Simulation summary

hexagonal SnNaP (P6_3mc)
functional: r²SCAN and r²SCAN+rVV10
highest LO frequency of the IR-active modes: 325 cm-1

monoclinic TaKS5 (P2_1/c), point defect Br(S), site 4e at 0.45 0.08 0.05
functional: r²SCAN with HSE06 band edges
0–0 transition energy for hole capture starting from charge state 0: 1.29 eV
classical hole capture barrier (q = 0): 0.01 eV

Ge (P43212)
functional: HSE06 + SOC
intrinsic Seebeck coefficient at 600 K with DOS scattering: -740 μV/K
intrinsic Seebeck coefficient at 900 K with DOS scattering: -487 μV/K

dehydroxylated pyrophyllite (Al2Si4O11) (P-1), N on O's site
functional: the study of a defect (r²SCAN+rVV10, against HSE06's band edges)
formation energy of the defect with the Fermi level at mid-gap, under growth conditions that favour it: 1.73 eV

B-Ta2O5 (C2/c), point defect Cl(O), site 4e at 0 0.1 0.25, in the growth that favours it most
functional: r²SCAN with HSE06 band edges
remark: further charges may be stable
E_f(q = +1, E_F = E_VBM): -2.43 eV
E_f(q = 0, E_F = E_VBM): 1.85 eV

tetragonal SnZn2SiAs4 (110) surface (I-42m), terminated by a half layer of Zn, with As beneath
functional: r²SCAN
surface energy γ: 0.90 J/m2

glassy AlN, holes trapped by the film itself, mean over sites
functional: r²SCAN
remark: the same calculation in HSE06 failed its lab check in oxides; a learned potential made the glass
charge-state transition level (+1/+2) referenced to the VBM: -0.26 eV
charge-state transition level (0/+1) referenced to the VBM: 0.10 eV
charge-state transition level (0/+2) referenced to the VBM: -0.08 eV

cubic NiMo3 (Pm-3n), on the lattice of Ta3Ni
functional: HSE
remark: doubtful: the cells may be in different spin or electronic states, so their differences needn't come from the stated change
electronic DOS in a window of about ±0.2 eV centered on the Fermi energy: 0.878 states/eV per atom

Ti2TcNiCuGa (P3m1)
functional: r²SCAN
net magnetization: 0.00 μ_B/atom

tetragonal PtMn2Mo (P4/mmm), on the lattice of CrMn2Pt
functional: PET-OMat-S (machine-learned potential)
lowest zone-center optical phonon frequency (negative if imaginary): 103.8 cm-1

rhombohedral Zr2Al4C5 (R-3m), -0.75% biaxial strain in the (10-10) plane
functional: MACE-MPA-0 (machine-learned potential)
volume: 12.1 A^3/atom
experimental value: unstrained Zr2Al4C5 (R3m): volume 11.86 Å³/atom (diffraction)

monoclinic Ba6Te2Se3S (C2/m)
functional: r²SCAN + SOC
σ/τ (undoped, best-conducting axis, 900 K): 8.1e-05 ×10¹⁸ per Ω m s
σ/τ (no doping, second principal direction, T = 900 K): 7.2e-05 ×10¹⁸ per Ω m s
σ/τ (no doping, third principal direction, T = 900 K): 6e-05 ×10¹⁸ per Ω m s